DFT results

Formula & Symmetry & Case & Method & Remark & Result & expt. \\
\hline
Cr$_{2}$LiO$_{4}$ & Pmc2$_{1}$ & - & r²SCAN+U & - & largest atomic moment 2.22 μB; magnetisation 0.88 T; lead of parallel spins over the best other order 11 meV per magnetic atom & - \\
Ni$_{2}$Ta$_{2}$TiC$_{3}$ & I4/mmm & - & r2SCAN & - & net magnetic moment 0.00 μB/atom & - \\
NiUAs$_{2}$(001) surface & P4/nmm & - & RPBE & - & adsorption energy of H by RPBE 0.04 eV & - \\
Sn$_{3}$ZrS$_{8}$ & R-3m & -3% strain applied along the [0001] axis & HSE06@PBE & - & theoretical smallest direct gap 1.475 eV & - \\
F$_{15}$PrZr$_{3}$ & No. 160 & - & PBE & - & density 4.14 g/cm³; energy above competing phases 4 meV/atom & - \\
Li4Ca3Si2N6 & C2/m & - & HSE06 & - & theoretical least direct gap 3.60 eV & - \\
VZn$_{2}$N$_{3}$ & Cmc2$_{1}$ & temperature: 300 & Boltzmann equation in PBEsol & - & mean lattice thermal conductivity at 300 K by the Boltzmann equation in PBEsol 25.91 W/(m K) & - \\
4H-SiC, doped with 10^19.3 cm⁻³ Mg, grown at 1800 °C with anion share 1 and 10^−1 bar of hydrogen & - & - & VASP (PBEsol) & hydrogen from H2 or its compound with the anion, whichever gives it the lower chemical potential & acceptor level 0.303 eV; supersaturation 1.45 eV & - \\
TlCuThTe3 & Cmcm & - & PBEsol & - & density 7.94 g/cm³ & - \\
Li2CuH & R-3m & - & r2SCAN & - & formation energy -0.17 eV/atom & - \\
La$_{2}$S$_{3}$ (dilanthanum trisulfide) & P-3m1 & - & PET-OMAD-S (machine-learned potential) & - & bulk modulus 55 GPa & - \\
Al$_{36}$Ga$_{12}$N$_{48}$:Se & - & - & HSE (32% exact exchange) & - & energy over the unstrained binaries 8 meV per cation & - \\
MoGeSi & I4mm & -1% (001) biaxial strain & PBEsol & - & theoretical band gap 0.00 eV & - \\
SiSe$_{2}$ (silicon(IV) selenide) & Pna2$_{1}$ & - & r²SCAN+rVV10 & - & net magnetic moment 0.00 μB/atom & - \\
Sr$_{3}$P$_{2}$S$_{8}$ & P-3 & - & r²SCAN+rVV10 & - & theoretical least direct gap 2.52 eV & - \\
CsRbZrF6 & R3 & - & r2SCAN & - & electronic permittivity by r2SCAN 1.91 & - \\
magnesite (magnesium carbonate) & R-3c & - & MACE-MPA-0+D3(BJ) (machine-learned potential) & - & formation energy -2.27 eV/atom & formation enthalpy = -1095.8 kJ/mol (298 K) \\
ZnAu$_{4}$RhLa$_{3}$ & Amm2 & - & r2SCAN & - & bulk modulus 78 GPa & - \\
Nb3TaO8 & C222 & +2.25% shear strain between [100] and [001] & PBE & - & theoretical band gap 0.00 eV & - \\
Zr$_{2}$Si (dizirconium silicide) & I4/mcm & - & r²SCAN+rVV10 & - & share of sunlight that a flat surface absorbs 44 %; plasmonic quality −ε1/ε2 at 633 nm 0.00; reflectance at 633 nm 54 % & - \\
CuAlCl4 & Pna21 & - & HSE06 & - & theoretical band gap 4.61 eV & CuAlCl4 (P-42c): optical gap = 4.39 eV (powder, diffuse reflectance) \\
ScInN$_{2}$ & P-4m2 & - & GW (G₀W₀@PBE) & - & theoretical band gap 2.09 eV & - \\
Hg$_{3}$Cs$_{2}$Te$_{2}$O$_{10}$ & P-1 & - & r2SCAN & - & formation energy -1.00 eV/atom & - \\
NiAs-type titanium(II) telluride & P6$_{3}$/mmc & - & r2SCAN & - & formation energy -0.68 eV/atom & - \\
B$_{2}$C & P4/mmm & - & HSE06 & - & theoretical least direct gap 2.78 eV; density 1.84 g/cm³ & - \\
TlAgSnTe2 & C2/m & - & r²SCAN+rVV10 & - & density 7.76 g/cm³; cohesive energy 2.99 eV/atom; states at Fermi level 0.093 per eV per atom & - \\
Hg$_{2}$CuTlO$_{4}$ & I4/m & - & rev-vdW-DF2 & - & density 8.92 g/cm³; energy above competing phases 136 meV/atom & - \\
MoFe$_{2}$Na$_{2}$O$_{5}$ & P2$_{1}$ & - & r²SCAN+U & - & density 5.02 g/cm³; energy above competing phases 18 meV/atom & - \\
Cu2SiSeS2 & Imm2 & - & r2SCAN & - & density 4.45 g/cm³; energy above competing phases 3 meV/atom; cohesive energy 3.97 eV/atom & - \\
Sn$_{5}$GaNa & C2 & - & r2SCAN & - & net magnetic moment 0.00 μB/atom & - \\
Cs$_{2}$NaCmCl$_{6}$ & Fm-3m & - & r²SCAN+rVV10 & - & density 4.00 g/cm³; energy above competing phases -12 meV/atom; cohesive energy 3.94 eV/atom & - \\
H$_{20}$Si$_{17}$O$_{7}$F$_{14}$ & P1 & - & the Bethe-Salpeter equation (on r²SCAN's bands) & - & total oscillator strength of the first bright exciton 4.43 per nm³; height of the lowest singlet exciton above the lowest triplet 462.7 meV; best-polarised oscillator strength of the first bright exciton 13.3 per nm³; binding energy of the lowest singlet exciton by the Bethe-Salpeter equation 1.406 eV; height of the first bright exciton above the lowest singlet 0.000 meV; separation of the lowest singlet from the first that isn't dark 0.000 meV & - \\